Within r²SCAN, Yb$_{3}$Ni$_{7}$B$_{2}$ (P6$_{3}$/mmc, no. 194) is found to have a total magnetic moment per atom of 0.00 μB/atom.
A Mg-on-Dy substitution in B-type dysprosium(III) oxide (most favourable growth environment for this defect, position 4i, (x, y, z) = (0.47, 0, 0.19)) was studied in r2SCAN with HSE06 band edges, where its midgap formation energy equals -0.06 eV.
Within r²SCAN, Mo$_{2}$Si (I4/mcm, no. 140) is found to have a γ$_{min}$ for Γ-point modes with ω > 50 cm⁻¹ of 1.24, a Grüneisen parameter γ of the highest Γ-point mode of 1.90, a dω/dP of the highest-frequency Γ-point mode of 3.49 cm⁻¹ per GPa, a highest zone-centre vibrational wavenumber excluding the longitudinal-optical (LO) shift of 475 1/cm, a pressure coefficient of the highest-frequency Raman mode of 2.55 cm⁻¹ per GPa and a bulk modulus from hydrostatic compression of 259 GPa.
The (0001) surface of Sn4As3 (R-3m) (ending in Sn over As) was studied in r2SCAN+rVV10, where its direction-averaged surface stress (tensile positive) equals 1.2 N/m.
Within r2SCAN+SOC, electrons in AgBiO3 (R-3) (remark: The undoped crystal's own electrons and holes change the coefficient by 10 μV/K or more up to 10²⁰ per cm³ at 300 K, up to 10²⁰ at 600 K and up to 10²⁰ at 900 K, and the second set's often at heavier doping and lower temperature too. Those values hang on the overlap, and on giving electrons and holes the same relaxation time. r2SCAN can close a real gap. HSE06 gives these bands no gap) is found to have a thermoelectric power (TEP) at 600 K with doping of 1e+18 per cubic centimetre of -43 uV/K, a thermoelectric power (TEP) at 600 K with doping of 1e+19 per cubic centimetre of -44 uV/K, a thermoelectric power (TEP) at 600 K with doping of 1e+20 per cubic centimetre of -46 uV/K and a thermoelectric power (TEP) at 600 K with doping of 1e+21 per cubic centimetre of -26 uV/K.
Within r²SCAN, Y$_{2}$Ir$_{3}$Ge (P6$_{3}$/mmc, no. 194) is found to have a bulk modulus B of 180 GPa.
A (20-1)-oriented surface of Ca$_{2}$Bi$_{2}$O$_{2}$S$_{3}$ (C2/m, no. 12) (S-terminated, with Bi beneath, from the bulk band edges) was studied in HSE, where its CBM depth below vacuum equals 2.96 eV.
Within HSE, a Br-on-S substitution in GeAsS (Pnna, no. 52) (remark: further charges may be stable) is found to have a transition level ε(+1/-1) measured from the VBM of 1.77 eV and a transition level ε(+1/-1) measured down from the CBM of 0.81 eV.
Within r2SCAN+rVV10 with HSE06 band edges, Fm-3m K2Se(110) on I4/mmm KAgO(101), fit 2 is found to have a valence band offset of K$_{2}$Se with respect to KAgO of 0.226 eV and a conduction band offset of K$_{2}$Se with respect to KAgO of 0.227 eV.
Within r²SCAN, Pt$_{3}$Cu$_{7}$ (C2/m, no. 12) is found to have a calculated VBM–CBM gap of 0.00 eV.
In the lab, NaCl (Fm-3m) shows a volume of 22.43 Å³/atom (diffraction). rock-salt NaCl (Fm-3m) was studied in PBE+D3, where its volume per atom equals 21.7 Å³ per atom.
Na(100) (Im-3m) deposited on YB$_{2}$(11-20) (P6/mmm), coincidence cell 3 was studied in r2SCAN+rVV10, where its work of interfacial separation equals 1.05 J m⁻², its shortest interfacial contact distance equals 2.59 Å and its junction contact potential equals -0.328 eV.
TlPb2BrF4 (P4/mmm) was studied in HSE, where its calculated min. direct gap equals 3.88 eV, its calculated electronic band gap E$_{g}$ with SOC included equals 3.50 eV and its calculated lowest direct energy gap with spin–orbit effects equals 3.60 eV.
La$_{2}$Bi$_{4}$O$_{9}$ (C2, no. 5) was studied in r²SCAN, where its maximum Pockels coefficient r$_{max}$ equals 8.14 pm/V, its largest EO figure of merit n³r equals 107 pm/V and its maximum electro-optic figure of merit n³r/ε (ε along the field) equals 3.46 pm/V.
Within r²SCAN, a random alloy of BaZr0.5Bi0.5O3 (Pm-3m) is found to have a mixing enthalpy of 8.4 meV/atom, an alloy interaction parameter of 0.167 eV per shared site, a crystallographic density D$_{x}$ of 7.10 g/cm^3 and a relative excess volume V^E/V$_{Vegard}$ of -0.5 %.
Within r2SCAN+rVV10 with HSE06 band edges, Fm-3m PbTe(111) on P63/mmc MoTe2(0001) is found to have a valence band offset of PbTe with respect to MoTe$_{2}$ of 0.73 eV.
Within r²SCAN, NbPd$_{6}$Te (P4/mmm, no. 123) is found to have a N(E$_{F}$) with SOC of 0.46 per eV per atom.
CsLuSTe (R3m, no. 160) (at the lattice parameters of CsLaSTe) was studied in r²SCAN, where its softest optical mode frequency at q = 0 (negative if unstable) equals 39.27 1/cm, its orientationally averaged electronic relative permittivity ε$_{r}$,∞ equals 5.051, its polarization-averaged long-wavelength refractive index equals 2.248 and its Δn (n$_{e}$ − n$_{o}$) equals -0.282.
A neutral Te vacancy in a sheet of Cr$_{2}$PdTe$_{6}$ (36-atom simulation cell) was studied in r2SCAN+rVV10, where its vacuum work function equals 5.30 eV.
Within PBEsol+D3(BJ), Cs$_{2}$ZnPbCl$_{6}$ (Fm-3m, no. 225) is found to have a m$_{e}$* of 0.33 m_0.
Sr5V3O12F (P63/m) was studied in r²SCAN, where its volume per atom equals 15.3 Å³ per atom.
Cd$_{3}$MgSTe$_{3}$ (R3m, no. 160) was studied in r²SCAN, where its direction-averaged hole mass m$_{h}$ (harmonic mean) equals 0.273 m_0.
amorphous Si$_{0.53}$Y$_{0.37}$Sc$_{0.1}$O$_{1.396}$N$_{0.246}$ was studied in r²SCAN (remark: a learned potential made the glass), where its per-atom formation energy equals -3.026 eV per atom.
Ni$_{4}$Ge (P-1, no. 2) was studied in r²SCAN, where its enthalpy of formation equals -0.12 eV per atom.
Within r²SCAN, Ca2P2O7 (P21/c) is found to have a density of states effective mass for electrons of 0.52 m_0, a 300 K effective density of conduction-band states N$_{C}$ of 9.5e+18 cm^-3, a splitting between the lowest and second-lowest conduction bands of 0.68 eV, an effective mass of a hole (m*$_{h}$) of 12 m_0, a valence-band density-of-states effective mass of 13 m_0 and an effective DOS N$_{v}$ (T = 300 K) of 1.2e+21 cm^-3.
Within HSE, KBiMo2O8 (P-3m1) is found to have a calculated VBM–CBM gap of 4.57 eV.
Within r2SCAN+rVV10, In$_{5}$Sn$_{2}$Bi$_{5}$ (C2/m, no. 12) is found to have an interband imaginary permittivity ε″ at 3 eV of 11 and an interband imaginary permittivity ε″ at 5 eV of 2.5.
Free carriers (electrons) in Heusler Ru$_{2}$TiSn (Fm-3m, no. 225) was studied in r2SCAN+SOC (remark: The undoped crystal's own electrons and holes change the coefficient by 10 μV/K or more up to 10¹⁹ per cm³ at 300 K, up to 10²⁰ at 600 K and up to 10²¹ at 900 K, and the second set's often at heavier doping and lower temperature too. Those values, of which some even have their sign reversed, hang on the gap, and on giving electrons and holes the same relaxation time. HSE06 gives these bands a gap of 0.66 eV), where its max. power factor/τ (T = 300 K) equals 49 ×10¹⁰ W/(m K² s), its max. power factor/τ (T = 600 K) equals 94 ×10¹⁰ W/(m K² s) and its max. power factor/τ (T = 900 K) equals 91 ×10¹⁰ W/(m K² s).
zirconium ditelluride (R-3m, no. 166) was studied in r2SCAN+rVV10, where its N(E$_{F}$) with SOC equals 0.23 per eV per atom.
Within HSE, As substituting for Te (site 1 of 3) in Sc4STe5 (P-1) (1 in 15) is found to have a density of electronic states g(E) within roughly 0.4 eV on either side of the Fermi level of 0.195 states/eV per atom.
Within r2SCAN+rVV10, RhGeTe$_{3}$ (R-3, no. 148) is found to have a ΔE$_{hull}$ of 26 meV/atom, an atomization energy per atom of 3.78 eV per atom, a crystallographic density D$_{x}$ of 6.92 g/cm^3 and a SOC-corrected formation energy of -0.296 eV per atom.
AgPuF5 (C2/c, no. 15) was studied in r²SCAN, where its total magnetic moment per atom equals 0.57 μB/atom.